At the an independent-particle absorption spectrum (r2SCAN+D4, shifted to HSE06's gap) level, ThNCl (P4/nmm, No. 129) shows an IPA optical dielectric constant of 5.29, a spread of the absorption onset energy E$_{onset}$ between polarisations of 0.49 eV and a calculated energy of the absorption threshold above the fundamental gap of 1.04 eV.
According to r²SCAN, the Li-Mg-Cu-Tl compound Li$_{3}$Mg$_{2}$CuTl (R3m, No. 160) has a magnetic moment per atom of 0.00 μ_B/atom.
At the GGA-PBEsol level, BiGaN2 (P-4m2) shows a calculated bandgap energy of 0.00 eV.
Experiment gives MgP4 (P21/c) a volume of 19.46 Å³/atom (diffraction). At the GGA-PBE level, magnesium phosphide (MgP$_{4}$) (P2$_{1}$/c, No. 14) shows an atomic volume of 20.0 Å3/atom.
According to r2SCAN+rVV10, protactinium telluride (PaTe) (Pm$\bar{3}$m, No. 221) has a ρ of 11.18 g/cm³, a formation energy ΔE$_{cp}$ relative to the most competing phases of 36 meV/atom, an E$_{coh}$ of 5.39 eV atom⁻¹ and a density of states at the Fermi energy of 0.68 per eV per atom.
According to GGA-PBE, SiSn (Cm, No. 8) (-1% biaxial strain in the (010) plane) has a D(E) averaged from about 0.2 eV below to about 0.2 eV above E$_{F}$ of 0.062 states/eV per atom, an E$_{strain}$ of 2.055 meV/atom and a mean in-plane normal stress in the tension-positive convention of -1.169 GPa.
According to r2SCAN+rVV10, bismuth rhodium sulfide (BiRhS) (P2$_{1}$3, No. 198) has a G-modulus of 69 GPa and a Young's modulus of elasticity of 175 GPa.
According to time-dependent LDA, BCl$_{3}$ (P6$_{3}$/m, No. 176) has a main EELS peak energy (TDDFT) of 21.8 eV.